{"compound": "VIr", "space_group": "I41/amd", "method": "GGA-PBEsol", "V/N [Å^3/atom]": 13.5, "lab value": "VIr (P4/mmm): volume 14.00 Å³/atom (diffraction)"}
{"compound": "Al2SiS", "space_group": "I-42d", "method": "r²SCAN", "directional harmonic mean hole mass ⟨1/mh*⟩⁻¹ [m0]": 0.597, "Hill-averaged shear modulus GH [GPa]": 38.78, "VRH Young's modulus [GPa]": 98.62, "C11 [GPa]": 103.8, "C12 [GPa]": 58.86, "C13 [GPa]": 52.44}
{"compound": "RaAc2F8", "space_group": "C2/m", "method": "r²SCAN", "V/N [Å^3/atom]": 17.7}
{"compound": "TlCuPu2S4", "space_group": "Cmcm", "method": "r2SCAN shifted to the HSE06 gap", "calculated absorption onset relative to the band gap [eV]": 0.01, "absorption threshold for vertical transitions at α = 10 μm⁻¹ [eV]": 1.70, "direct optical absorption coefficient α at λ = 589 nm [per μm]": 6.2, "photovoltaic efficiency limit of a 0.5 μm film from direct optical transitions [%]": 30.7}
{"compound": "Ca3Au3Al8", "space_group": "C2/m", "method": "r²SCAN", "modulus of rigidity (G) [GPa]": 45.8, "Young's modulus of elasticity [GPa]": 116, "Poisson ratio": 0.26, "ρ [g/cc]": 5.66, "bulk modulus [GPa]": 80.0, "universal anisotropy": 0.59}
{"compound": "RbZn2NpCl8", "space_group": "R-3", "method": "r2SCAN+rVV10", "electron density-of-states effective mass [m0]": 21, "effective conduction band density of states (300 K) [per cm³]": 2.4e+21, "energy distance to the next-lowest conduction band with the same spin orientation [eV]": 0.13, "separation between Ec↑ and Ec↓ [eV]": 0.80, "mdh* [m0]": 22, "effective density of states for holes at room temperature [per cm³]": 2.6e+21}
{"compound": "NbAu4", "space_group": "I4/m", "system": "-0.8% uniaxial deformation along [001]", "method": "HSEsol", "density of states N(E) averaged over approximately EF ± 0.2 eV [states/eV per atom]": 0.602, "strain energy [meV per atom]": 0.449, "axial stress under uniaxial loading (tensile positive) [GPa]": -0.984}
{"compound": "CdNi(SO4)2", "space_group": "P-3m1", "method": "r2SCAN+U", "energy offset ΔE to the next same-spin valence band [eV]": 0.05}
{"compound": "Li3Ti3VO8", "space_group": "C2/m", "method": "r2SCAN+U", "energy above the ground-state hull [meV per atom]": 48, "ρ [g/cc]": 3.84}
{"compound": "C10H14Cu2I2N4Se2", "space_group": "P21/c", "system": "Vac_H defect, Wyckoff position 4e at (0.42, 0.17, 0.08), chemical potentials fixed by the host's decomposition products", "method": "r2SCAN+rVV10 with HSE06 band edges", "remark": "further charges may be stable", "formation energy (charge 0, Fermi level at VBM) [eV]": 1.50, "formation energy (charge -1, Fermi level at VBM) [eV]": 3.52}
{"compound": "Tm2S3", "space_group": "R-3c", "method": "r²SCAN", "average Tm vibrational frequency ωav [cm⁻¹]": 105, "average S vibrational frequency ωav [cm⁻¹]": 234}
{"compound": "SrNiSn2", "space_group": "R-3m", "method": "r²SCAN", "(ρλ)_max (worst transport axis) [×10⁻¹⁶ Ω m²]": 30.9}
{"compound": "RbK3Na2Br6", "space_group": "C2/m", "method": "HSE", "calculated minimum direct band gap [eV]": 5.45, "calculated band gap including spin-orbit coupling [eV]": 5.28, "calculated minimum direct band gap with spin-orbit coupling [eV]": 5.28}
{"compound": "Pu2F5", "space_group": "Ibam", "method": "r²SCAN", "enthalpy of formation [eV per atom]": -4.00}
{"compound": "BaMgO2", "space_group": "P3121", "method": "r2SCAN+D3(BJ)-ATM", "εs": 11.9}
{"compound": "K2SO3", "space_group": "P-3m1", "method": "r²SCAN", "electron Fröhlich coupling constant": 7.97, "Fröhlich polaron coupling constant for holes": 17.3, "average energy of the polar longitudinal-optic modes [meV]": 34}
{"compound": "thortveitite-type In2Ge2O7", "system": "(110) slab", "method": "r²SCAN", "surface ionization potential [eV]": 7.73}
{"compound": "Ba2BiUSe6", "space_group": "P21/c", "method": "r2SCAN+rVV10", "magnitude of the U spin magnetic moment with spin-orbit coupling [μ_B]": 1.22}
{"compound": "HgIn4Te3", "space_group": "I4/mcm", "method": "r2SCAN+rVV10", "calculated bandgap [eV]": 0.00}
{"compound": "Ti2C (111) [Fd-3m]/BaMg2As2 (0001) [P-3m1]", "method": "r2SCAN+rVV10", "smallest cross-interface atomic separation [Å]": 2.56, "interfacial dipole shift [eV]": 1.87}
{"compound": "Ti3NbIr", "space_group": "P-1", "method": "r²SCAN", "per-atom electron population of the occupied Ti(3d) states": 2.9, "centroid of the occupied Ti 3d PDOS (EF = 0) [eV]": -1.57, "per-atom electron population of the occupied Nb(4d) states": 4.4, "centroid of the occupied Nb 4d PDOS (EF = 0) [eV]": -2.03, "per-atom electron population of the occupied Ir(5d) states": 7.9, "centroid of the occupied Ir 5d PDOS (EF = 0) [eV]": -3.71}
{"compound": "Sr3Au4", "space_group": "R-3", "method": "r²SCAN", "450 nm reflectance [%]": 46, "550 nm reflectance [%]": 45, "633 nm reflectance [%]": 46, "650 nm reflectance [%]": 46}
{"compound": "NbCoRuIn", "space_group": "F-43m", "method": "r²SCAN", "per-atom electron population of the occupied In(5s) states": 1.1, "centroid of the occupied In 5s PDOS (EF = 0) [eV]": -7.02, "per-atom electron population of the occupied In(5p) states": 2.4, "centroid of the occupied In 5p PDOS (EF = 0) [eV]": -3.50}
{"compound": "Au3In2", "space_group": "P-3m1", "method": "r²SCAN", "V/N [Å^3/atom]": 21.2}